1. Sm3Si2O6Cl5 (C2/m): r2SCAN enthalpy of formation -3.08 eV atom⁻¹
2. La<sub>2</sub>O(CN<sub>2</sub>)<sub>2</sub> (C2/c): r2SCAN+rVV10 enthalpy of formation -1.52 eV atom⁻¹
3. W<sub>8</sub>Al<sub>3</sub>B (tungsten aluminum boride) (P422): PBEsol enthalpy of formation 0.12 eV atom⁻¹
4. Mo<sub>3</sub>PdSe<sub>8</sub> (molybdenum palladium selenide) (R-3): MACE-MPA-0 (machine-learned potential) enthalpy of formation -0.25 eV atom⁻¹
5. Ti<sub>3</sub>Nb<sub>2</sub>VGeSi<sub>2</sub> (Amm2): PBEsol enthalpy of formation -0.60 eV atom⁻¹
6. intermetallic LaSc<sub>4</sub> (I4/mmm): PBEsol enthalpy of formation 0.07 eV atom⁻¹
7. Yb<sub>2</sub>RhOsO<sub>6</sub> (ytterbium rhodium osmium oxide) (C2/m): r2SCAN enthalpy of formation -2.10 eV atom⁻¹
8. Cd3S2Se (Cc): PBEsol enthalpy of formation -0.60 eV atom⁻¹
9. PdTl2Br6 (Fm-3m): PBEsol enthalpy of formation -0.68 eV atom⁻¹
10. BaAs2N (C2/m): HSE06 (remark: doubtful: it includes the strain energy of another functional's geometry) enthalpy of formation -0.28 eV atom⁻¹
11. LaPtSnSi (lanthanum platinum tin silicide) (P2<sub>1</sub>/m): r2SCAN enthalpy of formation -1.05 eV atom⁻¹
12. InGa<sub>2</sub>B<sub>2</sub>Sb<sub>5</sub> (R3m): PBEsol enthalpy of formation 0.29 eV atom⁻¹
13. intermetallic NiCu<sub>4</sub>Ag<sub>2</sub>Zn (P4/mmm): LDA (remark: doubtful: it includes the strain energy of another functional's geometry) enthalpy of formation 0.09 eV atom⁻¹
14. luzonite-type In3GaAs4 (P-43m): r2SCAN+rVV10 enthalpy of formation -0.37 eV atom⁻¹
15. intermetallic Ag<sub>5</sub>Pt<sub>2</sub> (I4/mmm): HSE06 enthalpy of formation 0.00 eV atom⁻¹
16. FeCo2Pb (Fm-3m): LDA enthalpy of formation 0.36 eV atom⁻¹
17. GaMoF6 (R-3): r2SCAN+U enthalpy of formation -2.86 eV atom⁻¹
18. lanthanum digermanide (LaGe<sub>2</sub>) (Cmmm): r2SCAN enthalpy of formation -0.71 eV atom⁻¹
19. Mg<sub>3</sub>VO<sub>4</sub> (magnesium vanadium oxide) (P2/c): r2SCAN+U enthalpy of formation -2.81 eV atom⁻¹
20. intermetallic Nb<sub>3</sub>Rh (Fm-3m): vdW-DF3-opt1 enthalpy of formation -0.23 eV atom⁻¹
21. Heusler Ni<sub>2</sub>HfAl: PBEsol enthalpy of formation -0.64 eV atom⁻¹ [expt.: formation enthalpy = -232.8 kJ/mol (high-temperature direct synthesis calorimetry)]
22. ordered Cd<sub>0.5</sub>Hg<sub>0.25</sub>Zn<sub>0.25</sub>S (R3m): r2SCAN enthalpy of formation -0.66 eV atom⁻¹
23. K<sub>2</sub>Ag<sub>2</sub>CaCl<sub>6</sub> (potassium silver calcium chloride) (C2/m): r2SCAN+rVV10 enthalpy of formation -1.79 eV atom⁻¹
24. MnFe4 (I4/m): r2SCAN enthalpy of formation 0.08 eV atom⁻¹
25. GdSI (Pmmn): r2SCAN+rVV10 enthalpy of formation -2.03 eV atom⁻¹
26. intermetallic Mn<sub>3</sub>Fe<sub>2</sub>Ni (P3m1): AM05 (remark: doubtful: it includes the strain energy of another functional's geometry) enthalpy of formation 0.47 eV atom⁻¹
27. intermetallic IrAuIn<sub>4</sub> (P4/mmm): r2SCAN enthalpy of formation -0.32 eV atom⁻¹
28. ZrSn<sub>2</sub>Se<sub>6</sub> (zirconium tin selenide) (R-3m): r2SCAN+rVV10 enthalpy of formation -0.82 eV atom⁻¹
29. anatase-type zirconium oxide: LDA enthalpy of formation -3.81 eV atom⁻¹ [expt.: ZrO2 (phase not stated): formation enthalpy = -1101 kJ/mol (298 K)]
30. LaAu3Al4 (P4/mmm): r2SCAN enthalpy of formation -0.70 eV atom⁻¹
31. Ta4Ge3P (C2): PBEsol enthalpy of formation -0.31 eV atom⁻¹
32. Y4SbTe3 (P-3m1): r2SCAN enthalpy of formation -1.54 eV atom⁻¹